{"formula": "(110)-oriented CuHf surface", "sg": "Pm-3m, No. 221", "case": "9.0 Å film", "xc": "DFT (PBEsol)", "density of states within about 0.2 eV of the Fermi level [states/eV per atom]": 1.194}
{"formula": "rock-salt YAs", "sg": "Fm-3m", "xc": "AM05", "density of states within about 0.2 eV of the Fermi level [states/eV per atom]": 0.117, "Drude plasma energy (mean over directions) [eV]": 2.562, "resistivity times mean free path, ρλ (mean over directions) [10⁻¹⁶ Ω m²]": 54.96}
{"formula": "CZr", "sg": "Fm-3m, No. 225", "case": "on the lattice of TaC", "xc": "DFT (PBEsol)", "density of states within about 0.2 eV of the Fermi level [states/eV per atom]": 0.134}
{"formula": "CSi3", "sg": "P3m1, No. 156", "xc": "DFT (PBE)", "density of states within about 0.2 eV of the Fermi level [states/eV per atom]": 0.210, "mean Fermi velocity [10⁵ m/s]": 5.106}
{"formula": "AlNaSi", "sg": "P4/nmm, No. 129", "case": "-1% biaxial strain in the (001) plane", "xc": "DFT (PBEsol)", "density of states within about 0.2 eV of the Fermi level [states/eV per atom]": 0.155, "Drude plasma energy (mean over directions) [eV]": 1.861, "Drude plasma energy (in the basal plane) [eV]": 2.259, "Drude plasma energy (along c) [eV]": 0.423, "resistivity times mean free path, ρλ (mean over directions) [10⁻¹⁶ Ω m²]": 61.03, "resistivity times mean free path, ρλ (in the basal plane) [10⁻¹⁶ Ω m²]": 42.66}
{"formula": "face-centered cubic Ba", "xc": "WC", "density of states within about 0.2 eV of the Fermi level [states/eV per atom]": 1.278, "mean Fermi velocity [10⁵ m/s]": 4.844}
{"formula": "Ga2V", "sg": "P6/mmm, No. 191", "xc": "DFT (PBEsol)", "density of states within about 0.2 eV of the Fermi level [states/eV per atom]": 0.721, "mean Fermi velocity [10⁵ m/s]": 2.812, "Drude plasma energy (mean over directions) [eV]": 3.796, "Drude plasma energy (in the basal plane) [eV]": 3.438, "Drude plasma energy (along c) [eV]": 4.428, "resistivity times mean free path, ρλ (mean over directions) [10⁻¹⁶ Ω m²]": 12.96}
{"formula": "hcp Hf", "case": "+4.5% shear strain between [0001] and [11-20]", "xc": "DFT (PBE)", "density of states within about 0.2 eV of the Fermi level [states/eV per atom]": 0.823, "mean Fermi velocity [10⁵ m/s]": 3.799, "energy relative to the unstrained cell [meV/atom]": 8.216, "shear stress [GPa]": 2.458}
{"formula": "Si3W2", "sg": "I4/mmm, No. 139", "case": "on the lattice of W2Al3", "xc": "DFT (r2SCAN)", "density of states within about 0.2 eV of the Fermi level [states/eV per atom]": 0.608, "Drude plasma energy (mean over directions) [eV]": 4.979, "Drude plasma energy (in the basal plane) [eV]": 4.751, "Drude plasma energy (along c) [eV]": 5.407, "resistivity times mean free path, ρλ (mean over directions) [10⁻¹⁶ Ω m²]": 10.13, "resistivity times mean free path, ρλ (in the basal plane) [10⁻¹⁶ Ω m²]": 10.48}
{"formula": "AlB2-type B2V", "sg": "P6/mmm, No. 191", "case": "at 10 GPa", "xc": "DFT (PBEsol)", "density of states within about 0.2 eV of the Fermi level [states/eV per atom]": 0.372, "mean Fermi velocity [10⁵ m/s]": 5.237, "Drude plasma energy (mean over directions) [eV]": 6.355, "Drude plasma energy (in the basal plane) [eV]": 6.067, "Drude plasma energy (along c) [eV]": 6.896, "resistivity times mean free path, ρλ (mean over directions) [10⁻¹⁶ Ω m²]": 6.929}
{"formula": "CsCl-type GaRu", "case": "+2% biaxial strain in the (110) plane", "xc": "DFT (LDA)", "density of states within about 0.2 eV of the Fermi level [states/eV per atom]": 0.908, "mean Fermi velocity [10⁵ m/s]": 4.731, "Drude plasma energy (mean over directions) [eV]": 7.567, "resistivity times mean free path, ρλ (mean over directions) [10⁻¹⁶ Ω m²]": 5.637, "energy relative to the unstrained cell [meV/atom]": 12.72, "mean in-plane stress, positive in tension [GPa]": 7.559}
{"formula": "MoNZr", "sg": "P3m1, No. 156", "xc": "DFT (r2SCAN)", "density of states within about 0.2 eV of the Fermi level [states/eV per atom]": 0.318, "mean Fermi velocity [10⁵ m/s]": 5.725, "shear modulus (Hill average) [GPa]": 113.2, "Young's modulus (Hill average) [GPa]": 290.1, "elastic constant C11 [GPa]": 407.6, "elastic constant C12 [GPa]": 102.0}
{"formula": "LuNi2Ga2", "sg": "I4/mmm", "case": "on the lattice of LuNi2Si2", "xc": "SCAN", "density of states within about 0.2 eV of the Fermi level [states/eV per atom]": 0.691}
{"formula": "rocksalt NZr", "case": "-1.5% biaxial strain in the (001) plane", "xc": "DFT (r2SCAN)", "density of states within about 0.2 eV of the Fermi level [states/eV per atom]": 0.315, "mean Fermi velocity [10⁵ m/s]": 10.57, "Drude plasma energy (mean over directions) [eV]": 9.103, "Drude plasma energy (in the basal plane) [eV]": 9.176, "Drude plasma energy (along c) [eV]": 8.955, "resistivity times mean free path, ρλ (mean over directions) [10⁻¹⁶ Ω m²]": 6.539, "experimental value": "NZr (Fm-3m): plasma energy 8.07 eV (film, 295 K, Drude-Lorentz fit to published optical spectra), plasma energy 7.66 eV (film, 295 K, Drude-Lorentz fit to published optical spectra), plasma energy 7.35 eV (film, 295 K, Drude-Lorentz fit to published optical spectra)"}
{"formula": "TiAl3-type Ga3Ta", "case": "-1.2% biaxial strain in the (001) plane", "xc": "DFT (PBEsol)", "density of states within about 0.2 eV of the Fermi level [states/eV per atom]": 0.188, "mean Fermi velocity [10⁵ m/s]": 3.943, "Drude plasma energy (in the basal plane) [eV]": 2.730, "Drude plasma energy (along c) [eV]": 2.875, "resistivity times mean free path, ρλ (in the basal plane) [10⁻¹⁶ Ω m²]": 39.61, "energy relative to the unstrained cell [meV/atom]": 4.867}
{"formula": "ε-H2Ti", "sg": "I4/mmm, No. 139", "xc": "DFT (PBE)", "density of states within about 0.2 eV of the Fermi level [states/eV per atom]": 0.486}
{"formula": "SiSn", "sg": "R3m, No. 160", "case": "-1.5% biaxial strain in the (0001) plane", "xc": "DFT (LDA)", "density of states within about 0.2 eV of the Fermi level [states/eV per atom]": 0.152}
{"formula": "NTa", "case": "film with its surfaces parallel to the (10-10) planes, about 7 Å thick, with Nb for the outermost Ta", "xc": "DFT (LDA)", "density of states within about 0.2 eV of the Fermi level [states/eV per atom]": 0.424}
{"formula": "β-tin-type InSb", "sg": "I-4m2, No. 119", "xc": "DFT (PBE)", "density of states within about 0.2 eV of the Fermi level [states/eV per atom]": 0.430, "mean Fermi velocity [10⁵ m/s]": 11.58}
{"formula": "NiAs-type PtSb", "sg": "P63/mmc", "xc": "DFT (PBE)", "density of states within about 0.2 eV of the Fermi level [states/eV per atom]": 0.483, "mean Fermi velocity [10⁵ m/s]": 7.363}
{"formula": "AsNi2P", "sg": "C2/m, No. 12", "case": "+2.4% biaxial strain in the (100) plane", "xc": "DFT (r2SCAN)", "density of states within about 0.2 eV of the Fermi level [states/eV per atom]": 0.441}
{"formula": "B2 NiAl", "sg": "Pm-3m", "xc": "DFT (r2SCAN)", "density of states within about 0.2 eV of the Fermi level [states/eV per atom]": 0.400, "mean Fermi velocity [10⁵ m/s]": 7.225}
{"formula": "NaS2Ti", "sg": "R-3m, No. 166", "xc": "DFT (r2SCAN)", "density of states within about 0.2 eV of the Fermi level [states/eV per atom]": 0.599, "mean Fermi velocity [10⁵ m/s]": 3.246, "Drude plasma energy (mean over directions) [eV]": 3.445, "Drude plasma energy (in the basal plane) [eV]": 4.164, "Drude plasma energy (along c) [eV]": 0.959, "resistivity times mean free path, ρλ (mean over directions) [10⁻¹⁶ Ω m²]": 16.23}
{"formula": "NiCuSb2", "sg": "P-3m1", "case": "(10-10) surface, 7.0 Å film", "xc": "DFT (r2SCAN)", "density of states within about 0.2 eV of the Fermi level [states/eV per atom]": 0.543}